First-principles data

CdAl4As4S [R3m], neutral As vacancy, site 3a at 0 0 0.95, As-rich by r2SCAN (remark: ends as Cd on As's site beside a vacancy of Cd) → formation energy 4.0 eV
Nb3TiSi2Sn2 [P-6m2] by HSEsol → calculated band gap 0.0 eV
ZrTe2S6 [C2/m] by r2SCAN+rVV10 shifted to the HSE06 gap → refractive index at long wavelengths 3.57, electronic permittivity 12.7, refractive index at 589 nm 5.11, birefringence at long wavelengths 0.919, birefringence at 589 nm 2.363, onset of direct absorption at 1 per μm 1.55 eV
V8MoCr2 [C2/m], (10-1) surface by r2SCAN → work function 4.2 eV
La4PNTe2 [P2/m] by HSE06 → calculated band gap 0.0 eV
Tl4O4Cl2IBr [Fmm2] by r2SCAN+D3(BJ) → formation energy -0.8 eV per atom
Ir3Si4 [R-3m] by vdW-DF-cx → calculated band gap 0.0 eV
HgZnSSe [P63mc] by PBEsol → calculated band gap 0.2 eV
Ba7Al4Sn9 [Fmm2] by r2SCAN → mean Bader basin volume (Ba) 31.1 Å³, mean Bader basin volume (Al) 18.9 Å³, mean Bader basin volume (Sn) 43.9 Å³
Tb2Ti2O7 [Fd-3m] by r2SCAN → elastic constant (C11) 364 GPa, elastic constant (C12) 129 GPa, elastic constant (C44) 108 GPa; vs experiment: C11 349.7 GPa (single crystal, 300 K, resonant ultrasound spectroscopy), C12 134.5 GPa (single crystal, 300 K, resonant ultrasound spectroscopy), C44 97.2 GPa (at room temperature, by resonant ultrasound spectroscopy, on a single crystal)
Sc2Mg2IrIn6 [P4/mmm] by r2SCAN → width of hyperbolic range 0.00 eV, mean interband ε2 from 800 to 2500 nm 39
PtS [P42/m], F on S's site, in the growth that favours it most by r2SCAN with HSE06 band edges → formation energy with Fermi level in mid gap 1.07 eV